Q: What does r2SCAN+rVV10 give for C12H11N3O3 (P-1)?
A: The electron effective mass at 5° from the b axis is 3.3 m_e, the electron mass 15° off the c-axis is 12 m_e and the mn* at 16° to the bc-plane normal is 23 m_e.

Task: estimate the r2SCAN result for LuCo₃ (R3̄m, No. 166).
Answer: crystal cohesive energy 4.75 eV/atom

Task: estimate the r2SCAN+rVV10 result for CaPb₂I₆ (R3̄m, No. 166).
Answer: shear modulus 7.2 GPa, elastic modulus 18.4 GPa, transverse contraction ratio 0.28, density 5.37 g/cm³, bulk modulus 13.9 GPa and elastic anisotropy (universal index) 0.76

Task: estimate the r2SCAN result for Ag4Zn3Ga4 (Pmmm).
Answer: Ga–Ga nearest-neighbor distance 2.50 Å, Ag–Ga nearest-neighbor distance 2.74 Å, Zn–Ga nearest-neighbor distance 2.76 Å and Ag–Zn nearest-neighbor distance 2.79 Å

Task: estimate the r2SCAN result for Ti₄CoNi₃ (Pmma, No. 51).
Answer: main component Vzz of the EFG tensor at Co -1.20 ×10²¹ V/m², quadrupole asymmetry parameter for cobalt 0.32, magnitude of the Co quadrupole coupling constant 12.2 MHz and frequency of the uppermost Co NQR line 2.59 MHz

Q: What does r2SCAN give for L21 Ni₂CuSb?
A: The real relative permittivity (n² − k²) at 633 nm is 3.5 and the dielectric loss factor ε″ at 633 nm wavelength is 5.9.

Q: What does r2SCAN+D3 give for Ti₄Ni₂O (Fd3̄m, No. 227)?
A: The effective isotropic shear modulus μ is 102 GPa, the orientation-averaged Young's modulus is 259 GPa, the isotropic Poisson's ratio is 0.272, the elastic modulus C11 is 322 GPa, the elastic modulus C12 is 124 GPa and the elastic modulus C13 is 124 GPa.
Experimentally, Ti4Ni2O (phase not stated) has a Young's modulus of 261.9 GPa (reaction phase in brazed joint, nanoindentation).

Task: estimate the HSE06 result for NiCo₂O₆ (Cmce, No. 64).
Answer: theoretical band gap Eg 2.1 eV

Q: What does r2SCAN with HSE06 band edges give for Cu_Zn in 8H-ZnS (site 2b at 1/3 2/3 0.12, in the growth that favours it most)?
A: The midgap formation energy is 0.05 eV.

Task: estimate the PBEsol result for Sb2Se3 (P21/m).
Answer: cell volume per atom 28 Å^3/atom
As measured, Sb2Se3 (Pnma) has a volume of 26.92 Å³/atom (diffraction).

Task: estimate the MACE-MPA-0 (machine-learned potential) result for Ba₂NiPtO₆ (P3m1, No. 156) (remark: doubtful).
Answer: cell volume per atom 15 Å^3/atom

Q: What does r2SCAN+rVV10 give for C₃₀H₁₂F₆N₂O₂S₄ (P1̄, No. 2)?
A: The electron effective mass for density of states calculations is 6.2 m_e, the 300 K effective density of conduction-band states NC is 3.9e+20 cm^-3, the energy difference between the first and second conduction bands is 0.95 eV, the effective mass of holes is 14 m_e, the valence-band density-of-states effective mass is 12 m_e and the effective valence band density of states (300 K) is 1.1e+21 cm^-3.

Q: What does HSE06 give for a Ta_W-V_Se pair in 2H-WSe₂?
A: The total spin moment for q = -1 is 0 μB.

Task: estimate the r2SCAN+rVV10 with HSE06 band edges result for P4/nmm LaOCl(001) on Pm-3m KZnF3(100).
Answer: VBM of the film relative to the substrate -0.584 eV and CBM of the film relative to the substrate -1.36 eV

Task: estimate the r2SCAN result for Zr2FeCo3 (R-3m).
Answer: plasma energy ħω_p 3.11 eV, √⟨v_F²⟩ 2.77 ×10⁵ m/s, ρ0λ product 15.6 ×10⁻¹⁶ Ω m², lowest free-carrier plasma energy 3.01 eV, largest principal value of ωp 3.31 eV and best-axis ρλ 13.7 ×10⁻¹⁶ Ω m²

Task: estimate the HSE06 result for pyrite-type SiP₂ (Pa3̄, No. 205).
Answer: a-axis lattice constant 5.692 Å
When it is measured, a = 5.691 Å (diffraction).

Q: What does CCSD(T) embedded in RPA+ give for Li hopping between interstitial positions in 4H-SiC (singly positive) (remark: this method missed its lab check)?
A: The (0 0 1) in-plane migration barrier is 2.03 eV.

Task: estimate the r2SCAN result for CsNaPtH2 (R3m).
Answer: formation energy from the elements -0.3 eV/atom

Task: estimate the r2SCAN result for Li₂YbTa₂O₇ (I4/mmm, No. 139).
Answer: net magnetic moment μ 0.0 Bohr magnetons per atom

Q: What does r2SCAN give for AuPd (I4₁/amd, No. 141) (on the lattice of AuCu)?
A: The average nearest-neighbor distance ⟨dNN⟩ is 2.686 Å and the mean distance between the palladium site and the 12 closest atoms is 2.748 Å.

Task: estimate the HSE06 result for Cu₂ZrTe₃ (C2/m, No. 12).
Answer: theoretical band gap Eg 0.4 eV

Q: What does r2SCAN give for hexagonal SrAl₂O₄ (P6₃, No. 173)?
A: The formation energy from the elements is -3.3 eV/atom.
As measured, SrAl2O4 (P21) has a formation enthalpy of -2340.5 kJ/mol (298 K).

Task: estimate the HSE06+SOC result for electrons in delafossite CuAlO2 (R-3m).
Answer: Seebeck coefficient (1e+18 cm⁻³ doping, 600 K) -567 μV K⁻¹, Seebeck coefficient (1e+19 cm⁻³ doping, 600 K) -371 μV K⁻¹, Seebeck coefficient (1e+20 cm⁻³ doping, 600 K) -190 μV K⁻¹ and Seebeck coefficient (1e+21 cm⁻³ doping, 600 K) -110 μV K⁻¹

Task: estimate the r2SCAN result for the (1 0 1̄) face of TaVO₅ (P2₁/c, No. 14) (outermost layer O, subsurface O, O, V, V, O and TaO₃, from the bulk band edges).
Answer: surface IP 9.2 eV